Simulation summary

orthorhombic Mn3B in Pnma was studied in r²SCAN, where its magnetic moment per atom equals 0.0 μ_B/atom.
rhombohedral InCr2VO6 in R3 was studied in r2SCAN+U, where its heat capacity per unit mass at constant volume and 298 K equals 0.506 J/g·K.
MnCoGa in I4mm (double counting: fixed, kelvin: 600) was studied in r2SCAN+DMFT at 600 K with a fixed double counting, paramagnetic, where its DMFT spectral gap in the paramagnetic state equals 0.0 eV, its maximum persistent local magnetic moment along one axis in the paramagnetic state (DMFT) equals 3.16 μ_B and its maximum DMFT instantaneous local moment √⟨m_z²⟩ equals 3.41 μ_B.
monoclinic CsHgBrI2 in P2_1/m was studied in optB88-vdW, where its theoretical VBM–CBM gap equals 1.7 eV.
Within r²SCAN, the (100) surface of Sr2MgGe2O7 melilite (O termination above Sr) is found to have an E − E_VBM of occupied surface states of 1.26 eV and a mean of the two principal surface stresses (tension positive) of 0.8 N/m.
Within r²SCAN, orthorhombic ScPtGaGe in Amm2 is found to have a theoretical E_gap with SO coupling of 0.00 eV.
Within GGA-PBEsol, rhombohedral Mg2GdNi9 in R-3m is found to have a cell volume per atom of 13 A^3/atom.
Within DD-r2SCANH, monoclinic C8H8BrNO2 in P2_1 (+2.25% shear strain between [100] and [010]) is found to have a theoretical VBM–CBM gap of 4.9 eV.
Within r²SCAN, Na2LiCuO2 in P42/mnm is found to have a number of 3d electrons per copper atom in filled states of 9.5, a centroid of the occupied Cu 3d PDOS (E_VBM = 0) of -1.48 eV, a number of 2p electrons per oxygen atom in filled states of 5.3 and a centroid of the occupied O 2p PDOS (E_VBM = 0) of -2.55 eV.
Within r2SCAN+rVV10, trigonal Bi3SCl7 in P3m1 is found to have a formation energy relative to the convex hull of 43 meV/atom, an atomisation energy per atom of 2.89 eV/atom, a ρ_calc of 4.57 g/cm³ and an energy of formation including the spin-orbit interaction of -0.968 eV/atom.
Within r²SCAN, tetragonal CaY5Ag4 in P4/mmm is found to have an interband imaginary permittivity ε″ at 0.5 eV of 101, an interband imaginary permittivity ε″ at 0.75 eV of 44, an interband imaginary permittivity ε″ at 1 eV of 25, an interband imaginary permittivity ε″ at 1.25 eV of 17, an interband imaginary permittivity ε″ at 1.5 eV of 13 and an interband imaginary permittivity ε″ at 2 eV of 6.8.
NiCu7 in Fm-3m was studied in r²SCAN, where its ε′(633 nm) equals -14 and its imaginary part of the dielectric function at 633 nm equals 15.
Within HSE06+D3, Heusler Ni2TiGa in Fm-3m is found to have a cell volume per atom of 12 A^3/atom. Measurements on it find a volume of 12.71 Å³/atom (diffraction).
Within r²SCAN, Sc8PtAg2 in C2/m is found to have a log-log slope of magnetic moment versus volume of 0.05 and a bulk modulus of 76.5 GPa.
Within r²SCAN, tetragonal LuMn2Si2 in I4/mmm is found to have a magnetic moment per atom of 0.0 μ_B/atom.
Within r²SCAN, tetragonal MgAg2Al in P4/mmm is found to have a L* (CIELAB colour) of 86, a CIELAB a* of 1, a CIELAB b* of -6 and a C* value in CIELAB color space of 6.